Computed values

formula, space group, case, method, remark, result, observed
V2Pt3Se8, "Pbam, orthorhombic", -, r²SCAN + spin-orbit coupling, -, hole-band spin splitting 0.00 meV; valence-band spin-splitting strength α_v 0.00 eV Å; energy separation of the spin-split conduction bands 0.00 meV; SOC-induced spin-splitting parameter α (conduction band) 0.00 eV Å, -
Sr2Pd3GeSb4, P-4m2, -, r²SCAN, -, "L* value 73; CIELAB red-green coordinate a* 2; CIE b* 0.00; CIE 1976 a,b chroma 2", -
AmTh2As3, "Immm, orthorhombic", -, r²SCAN+rVV10, -, DOS at the Fermi level (SOC included) 0.47 per eV per atom, -
Zn3RuY4, "Pmmm, orthorhombic", Mössbauer signal from 99Ru nuclei, r²SCAN, -, Ru IS vs. Ru metal -0.03 mm/s; Ru quadrupole coupling constant 0.32 mm/s; main component V_zz of the EFG tensor at Ru 4.16 ×10²¹ V/m²; (V_xx − V_yy)/V_zz at the Ru site 0.06, -
SnPtSrGe2, "I4mm, tetragonal", -, r²SCAN, -, unscreened intraband plasma energy 5.13 eV; smallest eigenvalue of the unscreened plasma frequency tensor 4.26 eV; ħω of the lowest plasmon 13.86 eV; solar absorptance α_s (opaque) 42 %; visible light transmittance of a 10 nm film 28 %; width of the hyperbolic region 0.00 eV, -
V2BaO6 (20-1), "C2/m, monoclinic", "top layer O, then V", r²SCAN, -, energy of occupied surface states above the valence band maximum 0.44 eV; directionally averaged tensile surface stress -0.1 N/m, -
CuAgRuCo, "Pmm2, orthorhombic", -, LDA, -, "near-Fermi-level density of states (DOS, window half-width ≈ 0.2 eV) 1.243 states/eV per atom; average electron speed at the Fermi level 2.663 10⁵ m/s; DOS spin polarization near E_F -39.65 %; maximum atom-resolved spin moment 1.447 μ_B", -
Pt2Si, I4/mmm, +1% uniaxial strain along [001], r²SCAN+SOC, -, mean atomic volume 15.5 Å³ per atom, unstrained Pt2Si (I4/mmm): volume 15.49 Å³/atom (diffraction)
ordered Ba0.5Sr0.5Hg2, "P6/mmm, hexagonal", -, r²SCAN, -, reflection dip wavelength λ_dip 430 nm; dip reflectivity R_dip 36 %, -
Zn7Ba2F18, "P-1, triclinic", n-type carriers, HSE06 + spin-orbit coupling, -, Seebeck coefficient at 600 K and a carrier concentration of 1e+18 cm⁻³ -492 μV K⁻¹; Seebeck coefficient at 600 K and a carrier concentration of 1e+19 cm⁻³ -296 μV K⁻¹; Seebeck coefficient at 600 K and a carrier concentration of 1e+20 cm⁻³ -122 μV K⁻¹, -
Mg4VO5, I4/m, "temperature: 300, grain: 50, mass of: V, mass: 24.3", "Boltzmann equation in r²SCAN+U, with V's mass set to 24.3", -, "mean relative phonon linewidth at room temperature (BTE, r2SCAN+U, one element's mass changed) 0.60 %; off-diagonal fraction of the phonon thermal conductivity at room temperature in an r2SCAN+U BTE calculation with the mass of one atomic species changed 1.97 %; four-phonon scattering fraction for heat-carrying phonons at room temperature (BTE, r2SCAN+U, one element's mass changed) 8.1 %; κ-weighted median phonon MFP at room temperature with mass substitution on one element (Boltzmann transport, r2SCAN with Hubbard U) 57.1 nm", -
Pt4Cr, "I4/m, tetragonal", cell parameters taken from CrRh4, PBEsol+SOC, -, "near-Fermi-level density of states (DOS, window half-width ≈ 0.2 eV) 1.068 states/eV per atom", -
Ni2N, P42/mnm, -, OFR2, doubtful: it includes the strain energy of another functional's geometry, formation enthalpy 0.11 eV/atom, -
Cu3Au3Zn8, P-1, -, r²SCAN, -, average QTAIM charge of Cu -0.01 e; average QTAIM charge of Au -0.66 e; average QTAIM charge of Zn 0.25 e, -
YbCs2IBrCl2, "I4mm, tetragonal", -, HSE06, -, calculated VBM–CBM gap 3.15 eV, -
Cu10PtCo, "C2/m, monoclinic", under 6 GPa pressure, LDA, -, magnetization M 0.09 μB per atom, -
α-quartz SiO2, -, -, derived from diffusion Monte Carlo on cohesion (with LDA's fixed nodes) and from the RPA on formation and cohesion (on r²SCAN's orbitals), -, cohesive-energy deficit in the random-phase approximation (RPA) 0.32 eV/atom, -
InFe4Y, "F-43m, cubic", -, r²SCAN, -, μ_Y -0.32 μ_B; μ_Fe 2.78 μ_B; μ_In -0.10 μ_B, -
AuY2La, "Pnma, orthorhombic", -, r²SCAN, -, mean atomic volume 30.8 Å³ per atom, -
AgYTe2, "Amm2, orthorhombic", -, r²SCAN+rVV10, -, reflection dip wavelength λ_dip 430 nm; dip reflectivity R_dip 30 %, -
Ga16Co3Zr4, "P4/mmm, tetragonal", -, r²SCAN, -, σ_abs/V for a small spherical nanoparticle in water at λ = 400–700 nm 11 μm²/μm³; σ_abs/V for a small spherical nanoparticle in water at λ = 700–1350 nm 4.1 μm²/μm³, -
CaB2C2, I4/mcm, -, r²SCAN, -, static k value 18.8, -
wolframite-type TaScO4, -, scandium self-interstitial, HSE06, -, (+3/+2) defect level above the top of the valence band 4.37 eV; (+3/+2) defect level below the bottom of the conduction band 1.45 eV; (+2/+1) defect level above the top of the valence band 4.59 eV; (+2/+1) defect level below the bottom of the conduction band 1.23 eV; (+1/0) defect level above the top of the valence band 4.76 eV; (+1/0) defect level below the bottom of the conduction band 1.07 eV, -
a-Al2HfO5, -, "gallium substituting for aluminum, averaged over sites", r²SCAN, the same calculation in HSE06 failed its lab check; a learned potential made the glass, (+1/0) defect level above the top of the valence band 0.10 eV; (0/-1) defect level above the top of the valence band 4.55 eV; (-1/-2) defect level above the top of the valence band 3.58 eV; (0/-2) defect level above the top of the valence band 4.06 eV, -